Calculated properties

At the r2SCAN level, TiCoB4 (Cmmm, No. 65) shows a volume of 8.0 Å³/atom.

At the r2SCAN level, V6RhCu (Pm-3, No. 200) shows a volume of 13.1 Å³/atom.

At the SevenNet-l3i5+D3(BJ) (machine-learned potential) level, LiBiOSe (P4/nmm, No. 129) (-0.75% isotropic strain within the (001) plane) shows a volume of 17.3 Å³/atom.

According to r2SCAN, ScNiRh2B (P4/mmm, No. 123) has a volume of 13.0 Å³/atom.

According to r2SCAN+rVV10, C10H7F2N3O (P-1) has a volume of 9.8 Å³/atom. Experimentally, C10H7F2N3O (P-1) has a volume of 10.66 Å³/atom (294 K, diffraction).

According to r2SCAN+rVV10, Na2Ba2BiSb (P-6m2) has a volume of 35.2 Å³/atom.

According to r2SCAN, LaRhCu (Imma, No. 74) has a volume of 18.3 Å³/atom.

According to r2SCAN+rVV10, Sr2Cu2NpSe5 (C2/m, No. 12) has a volume of 24.1 Å³/atom.